Q: What does DFT (PBE) give for ZrVW (P-4m2)?
A: The average volume per atom is 18 Å^3/atom.

In experiments on GeS2 (I-42d), the volume is 22.88 Å³/atom (diffraction).
Q: What does DFT (PBE) give for germanium disulfide (Pmc2$_1$)?
A: The average volume per atom is 29 Å^3/atom.

Task: estimate the r2SCAN meta-GGA result for Rb$_2$Mg$_4$P$_3$ (P-3m1).
Answer: average volume per atom 30 Å^3/atom

Q: What does r2SCAN+rVV10 give for NaSbP$_2$Se$_6$ (R3)?
A: The average volume per atom is 26 Å^3/atom.

Experiment gives NaScB2O5 (P21/c) a volume of 11.06 Å³/atom (293 K, diffraction).
Task: estimate the r2SCAN meta-GGA result for NaScB$_2$O$_5$ (P2$_1$/c).
Answer: average volume per atom 11 Å^3/atom

Task: estimate the r2SCAN+rVV10 result for TlLuMg$_3$S$_5$ (P2/m).
Answer: average volume per atom 20 Å^3/atom

As measured, TaN (P6/mmm) has a volume of 11.31 Å³/atom (diffraction).
Q: What does PET-OMAD-S (machine-learned potential) give for tantalum nitride (I4$_1$md)?
A: The average volume per atom is 11 Å^3/atom.

When SiO2 (Cc) at ambient pressure is measured, the volume is 14.74 Å³/atom (diffraction).
Task: estimate the non-SCC DFTB (tight binding) result for silica (Cc) (at p = 6 GPa).
Answer: average volume per atom 12 Å^3/atom